Calculated properties

crystal  space group  case  theory  result  measured
zeta′-Au5Sn  -  at 15 GPa  r²SCAN  a-axis length 4.978 Å; c lattice constant 14.12 Å; density 18.15 g/cm^3; average nearest-neighbor distance 2.857 Å; distance from gold to the closest atom in its first coordination shell 2.849 Å; longest Au bond length in the first coordination shell 2.895 Å  Au5Sn (ζ', R32) at ambient pressure: density 16300 kg/m³; Au5Sn (R32) at ambient pressure: a = 5.092, c = 14.333 Å (diffraction)
In2Te5(II)  -  -  rVV10  a-axis length 16.74 Å; unit-cell edge length b 4.429 Å; c lattice constant 41.20 Å; density 5.749 g/cm^3; average nearest-neighbor distance 2.874 Å; conventional unit-cell parameter β 100.2 °  a = 16.66, b = 4.36, c = 41.34 Å (on the paper's own axes)
tavorite VPO4F  -  Ti on the vanadium site, 1 in 4  GGA-PBEsol  a-axis length 7.196 Å; unit-cell edge length b 7.237 Å; c lattice constant 7.210 Å; average nearest-neighbor distance at the 6-coordinate dopant site 1.917 Å; volumetric strain based on volume per atom 1.145 %  -
V2Ir3Al  #123  Sn on the Al site, 1 in 4  r²SCAN  a-axis length 2.801 Å; c lattice constant 10.64 Å; average nearest-neighbor distance at the 12-coordinate dopant site 2.725 Å; volumetric strain based on volume per atom 2.281 %  -
γ-TaNO  -  -3% uniaxial strain along [001]  r²SCAN  a-axis length 13.10 Å; unit-cell edge length b 3.875 Å; c lattice constant 6.520 Å; density 8.786 g/cm^3; average nearest-neighbor distance 1.938 Å; distance from tantalum to the closest atom in its first coordination shell 1.887 Å  TaNO (C2/m): a = 12.931, b = 3.874, c = 6.698 Å (powder X-ray diffraction, on the paper's own axes)
Ga5P2Sb3  R3m  -  r²SCAN  a-axis length 4.150 Å; c lattice constant 50.91 Å; density 5.090 g/cm^3; average nearest-neighbor distance 2.477 Å  -
NiAs-type PtPb  -  -  vdW-DF2  a-axis length 4.603 Å; c lattice constant 5.781 Å  a = 4.25, c = 5.46 Å (NiAs type (B8))
Cd2Ag3  Immm  -4.5% uniaxial strain along [001]  r²SCAN  a-axis length 2.955 Å; unit-cell edge length b 4.300 Å; c lattice constant 14.31 Å; density 10.02 g/cm^3; average nearest-neighbor distance 2.832 Å; distance from cadmium to the closest atom in its first coordination shell 2.827 Å  -
ordered In0.8Ga0.2As0.2Sb0.8  #44  -  r²SCAN  a-axis length 4.525 Å; unit-cell edge length b 4.525 Å; c lattice constant 31.83 Å; density 5.560 g/cm^3; average nearest-neighbor distance 2.742 Å; distance from arsenic to the closest atom in its first coordination shell 2.691 Å  -
CoPtO4  #109  spins ferromagnetic  r²SCAN  a-axis length 6.264 Å; c lattice constant 6.098 Å; density 8.827 g/cm^3; average nearest-neighbor distance 1.912 Å  -
Zr6InSb  Pm-3  -  r²SCAN  a-axis length 5.636 Å; density 7.273 g/cm^3; average nearest-neighbor distance 2.884 Å; average bond length from Sb to its 12 closest atoms 3.155 Å  -
rhombohedral LaGaO3  -  at 15 GPa  r²SCAN  a-axis length 5.418 Å; c lattice constant 13.04 Å; density 7.714 g/cm^3; average nearest-neighbor distance 2.023 Å; distance from oxygen to the closest atom in its first coordination shell 1.930 Å; longest O bond length in the first coordination shell 1.930 Å  LaGaO3 (perovskite, Pnma) at ambient pressure: density 7.208 g/cm³ (from unit-cell volume); LaGaO3 (trigonal, R-3c) at ambient pressure: a = 5.543, c = 13.437 Å
ordered Rb0.5K0.5AuSe0.5S0.5  #38  -  HSE  a-axis length 6.957 Å; unit-cell edge length b 6.679 Å; c lattice constant 8.228 Å; density 5.468 g/cm^3; average nearest-neighbor distance 2.690 Å; average bond length from K to its 13 closest atoms 3.737 Å  -
MgHg5SeTe5  #156  -2.25% uniaxial strain along [1-100]  r²SCAN  a-axis length 4.523 Å; c lattice constant 22.53 Å; density 7.139 g/cm^3; average nearest-neighbor distance 2.788 Å; distance from magnesium to the closest atom in its first coordination shell 2.676 Å; longest Mg bond length in the first coordination shell 2.811 Å  -
CuH  #186  -  GGA-PBE  a-axis length 2.861 Å; c lattice constant 4.575 Å  a = 2.89, c = 4.61 Å (wurtzite, X-ray and neutron diffraction)
Ni3GaTe2  -  isolated sheet, two layers, turned 180°, Te over Ni  r2SCAN+D3(BJ)  a-axis length 3.930 Å; average nearest-neighbor distance 2.444 Å; z_max − z_min of the atomic positions 13.31 Å; distance between the centres of the two layers 8.304 Å  -
hexagonal Ti5Si3  -  -  r²SCAN  a-axis length 7.448 Å; c lattice constant 5.116 Å; density 4.372 g/cm^3; average nearest-neighbor distance 2.560 Å  a = 7.465, c = 5.162 Å (Mn5Si3 type), density 4.32 g/cm³ (hexagonal, theoretical density)
SbCl5  #194  at 0.5 GPa  HSE06+D3  a-axis length 7.388 Å; c lattice constant 7.892 Å; density 2.662 g/cm^3; average nearest-neighbor distance 2.309 Å; distance from antimony to the closest atom in its first coordination shell 2.293 Å; longest Sb bond length in the first coordination shell 2.342 Å  SbCl5 (P63/mmc) at ambient pressure: a = 7.49, c = 8.01 Å (diffraction)
Ru7Al3  #12  at 8 GPa  r²SCAN  a-axis length 12.41 Å; unit-cell edge length b 4.276 Å; c lattice constant 5.145 Å; density 9.900 g/cm^3; average nearest-neighbor distance 2.528 Å; distance from ruthenium to the closest atom in its first coordination shell 2.508 Å  -
ordered SnS1.5Te0.5  #156  +3% uniaxial strain along [1-100]  rev-vdW-DF2  a-axis length 3.841 Å; c lattice constant 12.20 Å; density 5.023 g/cm^3; average nearest-neighbor distance 2.666 Å; distance from tellurium to the closest atom in its first coordination shell 2.937 Å; longest Te bond length in the first coordination shell 2.960 Å  -
Mg4Nb2O9  P-3c1  -  r2SCANh  a-axis length 5.145 Å; c lattice constant 13.974 Å  a = 5.161, c = 14.028 Å (diffraction)
Ge3Te4  C2/m  -  r²SCAN  a-axis length 15.62 Å; unit-cell edge length b 3.998 Å; c lattice constant 7.112 Å; density 6.112 g/cm^3; average nearest-neighbor distance 2.856 Å; conventional unit-cell parameter β 117.0 °  -
ZrScB4  #191  -  r²SCAN  a-axis length 3.154 Å; c lattice constant 7.084 Å; density 4.882 g/cm^3; average nearest-neighbor distance 2.061 Å  -
BaPbCl4  #123  -  r²SCAN  a-axis length 5.063 Å; c lattice constant 7.193 Å; density 4.380 g/cm^3; average nearest-neighbor distance 3.077 Å  -
WCr  Pm-3m  -  r²SCAN  a-axis length 3.011 Å  -
Mg6Ir  #63  Mn on the Mg site (next to 1 Ir and 8 Mg), 1 in 36  r²SCAN  a-axis length 8.361 Å; unit-cell edge length b 7.350 Å; c lattice constant 9.143 Å; average nearest-neighbor distance at the 9-coordinate dopant site 2.948 Å; volumetric strain based on volume per atom -0.663 %  -
Ti6In2O  #164  started as P-3m1  r²SCAN  a-axis length 5.921 Å; c lattice constant 4.795 Å; density 6.076 g/cm^3; average nearest-neighbor distance 2.299 Å; minimum In–neighbor distance d_min 2.935 Å  -
NbTi5C6  #10  O on the C site (site 2 of 4), 1 in 24  r²SCAN  a-axis length 5.330 Å; unit-cell edge length b 3.079 Å; c lattice constant 7.543 Å; average nearest-neighbor distance at the 6-coordinate dopant site 2.219 Å; volumetric strain based on volume per atom -0.156 %  -
IrCo3Ni  #44  -  GGA-PBEsol  a-axis length 2.553 Å; unit-cell edge length b 3.507 Å; c lattice constant 12.48 Å; density 12.71 g/cm^3; average nearest-neighbor distance 2.424 Å  -
Zr2Co  #140  -  rev-vdW-DF2  a-axis length 6.284 Å; c lattice constant 5.469 Å  a = 6.364, c = 5.518 Å (diffraction)
Ni5SiAs  #123  -0.5% uniaxial strain along [001]  r²SCAN  a-axis length 3.591 Å; c lattice constant 6.278 Å; density 8.134 g/cm^3; average nearest-neighbor distance 2.366 Å; distance from nickel to the closest atom in its first coordination shell 2.341 Å; longest Ni bond length in the first coordination shell 2.539 Å  -
CaMgGa2Al  -  (100) film, about 11 Å thick  GGA-PBEsol  a-axis length 4.251 Å; unit-cell edge length b 11.38 Å; average nearest-neighbor distance 2.690 Å; z_max − z_min of the atomic positions 9.033 Å  -